DFT results

Y₆CO₂N₃ [C2/m]
functional: r2SCAN meta-GGA
interband ε2 at 0.5 eV: 6.9
interband ε2 at 0.75 eV: 1.6
interband ε2 at 1 eV: 0.68
interband ε2 at 1.25 eV: 0.37
interband ε2 at 1.5 eV: 0.46
interband ε2 at 2 eV: 3.3

NaNpS₂ [R-3m]
functional: r2SCAN meta-GGA
theoretical density: 5.57 g/cm³

Zr₂SnSiO₈ [Imm2]
functional: rigid-ion Morse (force field)
wavenumber of the lowest-lying optical phonon at the Brillouin zone centre (negative if imaginary): -83.00 1/cm

MgZn₂Se₃ [Cc], (010) facet, MgZnSe₂-terminated, with MgZnSe₂ beneath, from the bulk band edges
functional: HSE06 hybrid DFT
valence band maximum below the vacuum level: 6.41 eV

Y₂RuPd [Fm-3m]
functional: r2SCAN meta-GGA
occupation n_4d per Y atom: 2.0
occupied Y 4d band centre relative to EF: -2.15 eV
occupation n_4d per Ru atom: 7.6
occupied Ru 4d band centre relative to EF: -1.51 eV
occupation n_4d per Pd atom: 9.3
occupied Pd 4d band centre relative to EF: -3.40 eV

LaMg₄Ag₂ [P4₂/mnm]
functional: r2SCAN meta-GGA
bulk modulus: 52 GPa

orthorhombic Na₃AgO₂(011) on top of monoclinic LaNbO₄(110)
functional: r2SCAN+rVV10
work of separation: 1.60 J/m2
shortest film–substrate distance: 2.11 Å
interface dipole potential: -0.336 eV

YAg₂ [I4/mmm], (110) facet, YAg₂-terminated, with YAg₂ beneath
functional: r2SCAN meta-GGA
surface formation energy: 1.04 J/m2

ScAlF₆ [Fm-3m], CB electrons
functional: HSE06 + spin-orbit coupling
remark: The electrons are so heavy that they may hop rather than move in bands, which the calculation assumes
(PF/τ)_max (300 K): 17 ×10¹⁰ W/(m K² s)
(PF/τ)_max (600 K): 14 ×10¹⁰ W/(m K² s)
(PF/τ)_max (900 K): 11 ×10¹⁰ W/(m K² s)

Rh3MgIn2 [P-3m1]
functional: DFT-LDA
average DOS within approximately ±0.4 eV of the Fermi level: 0.254 states/eV per atom
maximum zone-centre phonon frequency ω_max of the modelled cell: 285.8 1/cm
mixing energy relative to RhIn and RhMg in the Pm-3m structure: -109.3 meV atom⁻¹

Cu₃VTeS₃ [R3m], holes in the valence band
functional: r2SCAN + spin-orbit coupling
remark: The undoped crystal's own electrons and holes change the coefficient by 10 μV/K or more up to 10¹⁸ per cm³ at 900 K, and the second set's often at heavier doping and lower temperature too. Those values hang on the gap, and on giving electrons and holes the same relaxation time. r2SCAN usually makes a gap too narrow. HSE06 gives these bands a gap of 1.56 eV
(PF/τ)_max (300 K): 9.0 ×10¹⁰ W/(m K² s)
(PF/τ)_max (600 K): 27 ×10¹⁰ W/(m K² s)
(PF/τ)_max (900 K): 44 ×10¹⁰ W/(m K² s)

Sc₃MgC [P6₃/mmc]
functional: r2SCAN meta-GGA
wavelength at the reflectance minimum: 470 nm
dip reflectance: 37 %

orthorhombic perovskite potassium calcium fluoride
functional: r2SCAN meta-GGA
unsigned quadrupole coupling constant (QCC) of Ca: 0.393 MHz
highest zero-field quadrupole resonance frequency of the Ca nuclei: 0.081 MHz

ZnAl2Te4 [I-4]
functional: HSE06 hybrid DFT
calculated band-gap energy: 2.52 eV

BaYCuTe₃ [P2₁/m]
functional: r2SCAN+rVV10 shifted to the HSE06 gap
zero-frequency electronic refractive index: 2.75
electronic part of the relative permittivity (εel): 7.55
index of refraction at 589 nm: 3.14
double refraction at long wavelengths: 0.126
birefringence value (Δn) at λ = 589 nm: 0.278
direct-transition absorption onset at α = 1 × 10⁴ cm⁻¹: 1.96 eV

KIF4 [I4/mcm]
functional: r2SCAN meta-GGA
energy above the hull (EAH): 0.0 meV atom⁻¹
E_coh: 2.98 eV/atom
theoretical density: 3.52 g/cm³
spin-orbit-corrected formation energy per atom: -2.045 eV/atom

Ag2AlBO4 [P-1]
functional: r2SCAN meta-GGA
volume per atom: 11.5 Å3/atom

Rb₅CoO₂Se [P4/mmm]
functional: r2SCAN+rVV10 shifted to the HSE06 gap
zero-frequency electronic refractive index: 1.82
electronic part of the relative permittivity (εel): 3.31
index of refraction at 589 nm: 2.03
double refraction at long wavelengths: 0.079
birefringence value (Δn) at λ = 589 nm: 0.311
direct-transition absorption onset at α = 1 × 10⁴ cm⁻¹: 2.17 eV

Mn₆CoNi [P4/mmm]
functional: r2SCAN meta-GGA
calculated band-gap energy: 0.00 eV

xilingolite (Pb₃Bi₂S₆)
functional: r2SCAN meta-GGA
length of lattice vector a: 13.62 Å
unit-cell edge length b: 4.097 Å
c: 21.12 Å
conventional-cell β: 92.69 °
expt.: a = 13.511, b = 4.085, c = 20.649 Å (crystal structure refinement, on the paper's own axes)

ZnTiNb₂O₈ [P2], neutral oxygen vacancy (V_O) (site 2 of 4), supercell size: 24 atoms, reference: pure elements
functional: GGA-PBEsol
E_f: 5.45 eV

SrY₃Ag₄ [P4/mmm]
functional: r2SCAN meta-GGA
wavelength at the reflectance minimum: 560 nm
dip reflectance: 36 %

MgInGaTe₂Se₂ [C2]
functional: r2SCAN+rVV10
shear modulus: 17 GPa
Young's modulus E: 44 GPa

HfP2O7 [P21/c]
functional: r2SCAN meta-GGA
cohesive energy with SOC: 6.15 eV/atom